Formula  Space group  System  Functional  Remark  Result  expt.
hexagonal AgAlO2(10-10)/tetragonal AgGaTe2(110) heterojunction  -  -  r2SCAN+rVV10 with HSE06 band edges  -  valence offset (film less substrate) -1.78 eV; conduction offset (film less substrate) 0.04 eV  -
Na3ScRh2O6  C2/m  -  r2SCAN  -  volume 10.9 Å³/atom  -
intermetallic ZrNbCr  Imma  -  r2SCAN + spin-orbit coupling  -  orbital moments (spins along c, Cr) -0.030 μB; orbital moments (spins along b, Cr) -0.033 μB  -
barium metatantalate  P-31m  -  r2SCAN  doubtful  mean electron mass 2.25 m_e  -
Ba2NpCl8 (barium neptunium chloride)  C2/m  -  r2SCAN+rVV10  -  hole mass (at 13° from the normal to the bc plane) 24 m_e; hole mass (along b) 24 m_e; hole mass (at 13° from c) 29 m_e  -
TmNi4In  F-43m  -  r2SCAN  -  volume 13.9 Å³/atom  volume = 14.25 Å³/atom (diffraction)
intermetallic RhPtZnGa  Pmmm  -  PBEsol  -  phonon-limited resistivity at 300 K 8.1 μΩ cm  -
Ga8Sn3Te17  P4  -  r2SCAN+rVV10  -  calculated Kane energy of the transition across the least direct gap 2.47 eV  -
CdMn3Cl8  R-3m  -  r2SCAN+U+rVV10  -  Neel temperature 5.7 K; mean field temperature 12 K; Curie Weiss temperature 8.1 K; magnon bandwidth 2.3 meV; fastest magnon speed 0.17 km/s; slowest magnon speed 0.08 km/s  -
Y3Pt3Al8  C2/m  -  r2SCAN  -  permittivity at 633 nm (ε1) -2.9; permittivity at 633 nm (ε2) 20  -
Ba3Sc2S6  I4/mmm  -  r2SCAN+D3(BJ)  -  static permittivity 15.9  -
P63/mmc AuSn(0001) on I4/mmm Hf3Te2(001)  -  -  r2SCAN+rVV10  -  shortest distance across 2.80 Å  -
KGa2PaBr8 (potassium gallium protactinium bromide)  P2/m  -  r2SCAN+rVV10  -  hole mass (at 9° from the normal to the bc plane) 1.9 m_e; hole mass (at 9° from c) 2.4 m_e; hole mass (along b) 3.5 m_e  -
MgMnSe2 (magnesium manganese selenide)  P4/mmm  -  HSE06  not the ground state  net moment 1.25 μB/atom  -
Ba2Ta2O7 (barium tantalum oxide)  Cmcm  point defect Al(Ta)  r2SCAN, against HSE06's band edges  -  defect's donor level, below the conduction-band bottom 2.80 eV; defect's acceptor level, above the valence-band top 2.31 eV; defect's deepest level, from the nearer band edge 2.09 eV  -
ordered Rb0.6Li0.4I (010) surface  Immm  t_film = 12.2 Å  HISS  -  calculated smallest direct gap 4.657 eV  -